DFT results

Formula, Symmetry, Case, Theory, Remark, Volume per atom [Å³ per atom], experiment
orthorhombic Mo3Fe2O12, "Pbcn, orthorhombic", -, r²SCAN+U, -, 16.6, -
monoclinic CuTa4C, "P2/m, monoclinic", -, r2SCAN, -, 14.9, -
hexagonal Na3Ca3Sb2Bi, "P-62m, hexagonal", -, PET-OMat-S (machine-learned potential), -, 29.8, -
Sr2Co2O5, P1, -, r²SCAN+U, -, 13.1, Sr2Co2O5 (Ima2): volume = 13.36 Å³/atom (diffraction)
tetragonal TaNa2RbSe4, "I-42m, tetragonal", at 2 GPa, SCAN+rVV10, -, 28.4, -
cubic WVNb2, "Fm-3m, cubic", -, r2SCAN, -, 16.6, -
rhombohedral ScZn2SbO6, "R3, rhombohedral", -, r2SCAN, -, 11.1, -
orthorhombic Ga3LaO6, "Pna2_1, orthorhombic", -, r2SCAN, -, 13.6, -
CdBi2S4, R-3m, +1.5% uniaxial strain along [1-100], rev-vdW-DF2, -, 24.5, -
monoclinic V4Ba2Te3O18, "C2/c, monoclinic", -, HSE06+D3, -, 14.6, "volume = 15.09 Å³/atom (293 K, diffraction)"
SrCa4Te5, I4/mmm, -, r²SCAN+rVV10, -, 33.0, -
rhombohedral InNi8Ca3, "R3m, rhombohedral", at 10 GPa, PBEsol, -, 13.3, -
RhIrPd, P-3m1, -, r2SCAN, -, 14.3, -
orthorhombic Fe2Tm3Ge3, "Cmcm, orthorhombic", -, r2SCAN, -, 18.8, -
monoclinic Hg2Mg2S3Se, "C2/m, monoclinic", -, PBEsol, -, 19.7, -
tetragonal Fe4RuTi5, "P4/mmm, tetragonal", +1.6% uniaxial strain along [110], PBEsol, -, 12.8, -
Sc2CdS4 thiospinel, -, -, LAK, -, 23.0, -
monoclinic Bi3La4Te, "P2/c, monoclinic", -, r2SCAN, -, 36.3, -
V3Fe5B2, P4/mbm, -, r2SCAN, -, 10.1, -
BiTeF, P63mc, -, r²SCAN+D3(BJ), -, 26.9, -
hexagonal Nb3MgSe6, "P6_322, hexagonal", -, r2SCAN, -, 21.5, -
tetragonal VCo2Si3, "P-4m2, tetragonal", -, PBEsol, -, 12.8, -
monoclinic HgSnMg2Se4, "C2/m, monoclinic", -, PBEsol, -, 22.6, -
monoclinic C8H7BrO3, "P2_1/c, monoclinic", -, r²SCAN+rVV10, -, 10.3, -
NbWNiAl3, R3m, -, AM05, -, 14.0, -
cubic GeS, "Fm-3m, cubic", -, PBEsol, -, 18.9, GeS (Pnma): volume = 20.54 Å³/atom (diffraction)
rhombohedral Sb2Te3, "R-3c, rhombohedral", -2% uniaxial strain along [1-100], PBEsol, -, 34.9, unstrained Sb2Te3 (R-3m): volume = 31.24 Å³/atom (diffraction)
ScHf2P3, Pnma, -, r2SCAN, -, 18.1, -
tetragonal Cr4BaO6, "P4/mmm, tetragonal", -, r2SCAN, -, 11.3, -
tetragonal Ga8MnZr2, "P4/mmm, tetragonal", -, r2SCAN, -, 16.8, -
tetragonal Ga2ZnCu4Mg, "P4/mmm, tetragonal", -, r2SCAN, -, 13.3, -
UGa3, P4/mmm, -, HSE06, not the ground state, 19.6, UGa3 (Pm-3m): volume = 19.16 Å³/atom (diffraction)